DFT results

[r2SCAN+rVV10 shifted to the HSE06 gap] TlCd3Cl7 (space group C2/m): direct-transition absorption onset at α = 1 × 10⁴ cm⁻¹ = 4.33 eV, theoretical offset of the absorption onset above the band gap = 0.51 eV, direct-transition absorption onset at α = 10 × 10⁴ cm⁻¹ = 4.91 eV, direct absorption coefficient at 589 nm = 0.00 per μm, ideal solar cell efficiency for a 0.5 μm thick absorber with direct absorption only = 0.0 %
[r2SCAN] SiNCl (space group Pca21): mean atomic volume = 18.1 Å³ per atom
[r2SCAN with HSE06 band edges] BeSiP2 (space group I-42d), interstitial silicon (remark: further charges may be stable): (2+/0) charge transition level above the VBM = 1.26 eV, (2+/0) charge transition level below the CBM = 0.61 eV, (0/2-) charge transition level above the VBM = 1.76 eV, (0/2-) charge transition level below the CBM = 0.11 eV
[r2SCAN+U] BiMg2V3O12 (space group C2/c): bulk modulus = 75 GPa
[revPBE+D3] C15 CaAl2: mean atomic volume = 20.2 Å³ per atom; vs experiment: volume = 21.49 Å³/atom (diffraction)
[r2SCAN] BaAlSi5O2N7 (space group P1) (remark: signs depend on the cell's orientation): ionic part of the EO coefficient r22 = 2.94 pm/V, ionic part of the EO coefficient r33 = -2.04 pm/V, ionic part of the EO coefficient r12 = -1.21 pm/V, ionic part of the EO coefficient r11 = 1.91 pm/V, ionic part of the EO coefficient r13 = 1.14 pm/V, ionic part of the EO coefficient r61 = -0.70 pm/V
[r2SCAN] ordered Ba0.375Sr0.25Ca0.375 (space group Immm): magnetization M = 0.04 μ_B/atom
[r2SCAN] VPd2Au (space group Pmmm): density of states at the Fermi level with spin-orbit coupling = 0.54 per eV per atom